rhombohedral Y₂BiSbO₆ (R3, no. 146) by HSEsol → theoretical band gap 4.34 eV
hexagonal V₂Ni₃Ge (P6₃/mmc, no. 194) by r²SCAN+SOC → orbital moments (spins along a, V) -0.007 μB, orbital moments (spins along a, Ni) 0.015 μB
InGeAsS (P3m1), at 300 K by r²SCAN+rVV10 → lattice thermal conductivity within one 100 nm grain (a) 11 W/(m K), lattice thermal conductivity within one 100 nm grain (b) 11 W/(m K), lattice thermal conductivity within one 100 nm grain (c) 1.1 W/(m K)
ZrTi3Nb3, (001) film, about 15 Å thick (on the ordered crystal's own axes) by HSE12s → work function 3.22 eV
Sc3Co2Ga (P4/mmm) by DFT (LDA) → density of states within about 0.2 eV of the Fermi level 0.657 states/eV per atom, largest spin moment on one atom 0.000 μB
monoclinic tristrontium tungstate (P2₁/c, no. 14) by a hybrid's calculation of manganese's light (HSE06 ΔSCF on r²SCAN+U's structure, scaled to measurement) → energy of Mn²⁺'s emission 2.049 eV
tetragonal MgHgSi₂P₄ (I4̄, no. 82), calculated at 300 K by DFT-r2SCAN → cubic forces at classical thermal displacements percent of harmonic 16, four phonon percent of heat carrying phonons scattering 16, tunnelling percent of conductivity 2
tetragonal Cd₄Te₂SeS (I4̄2m, no. 121), F-on-Se substitution (F_{Se}) by DFT-HSE06 → transition level above valence band (+1/0) 1.36 eV, transition level below conduction band (+1/0) 0.01 eV
tetragonal Zr₅Mn₄Ir (P4/mmm, no. 123) by DFT-r2SCAN (remark: metallic, and in good metals electrons carry most of the heat) → bulk over shear modulus 1.99, longitudinal sound speed 4.58 km/s, transverse sound speed 2.51 km/s, mean sound speed 2.80 km/s, Debye temperature 314 K, minimum lattice thermal conductivity 0.76 W/(m K)
Cmcm CaAg(010) on C2/m MgV2O6(001) by r²SCAN+rVV10 with HSE06 band edges (remark: this method failed a lab check: a barrier's change between two metals on one substrate) → electron barrier 0.525 eV, hole barrier 3.46 eV
orthorhombic PtZn₂ (Cmcm, no. 63) by DFT-r2SCAN (remark: metallic, and in good metals electrons carry most of the heat) → bulk over shear modulus 2.86, longitudinal sound speed 4.34 km/s, transverse sound speed 2.12 km/s, mean sound speed 2.38 km/s, Debye temperature 293 K, minimum lattice thermal conductivity 0.82 W/(m K)
monoclinic Pd₈SbSe₂ (C2/m, no. 12) by DFT-r2SCAN → field gradient Vzz (Sb) -4.40 ×10²¹ V/m², field gradient's asymmetry (Sb) 0.06, quadrupole coupling size (Sb) 57.8 MHz, highest NQR line (Sb) 17.3 MHz, field gradient Vzz (Se) -6.10 ×10²¹ V/m², field gradient's asymmetry (Se) 0.36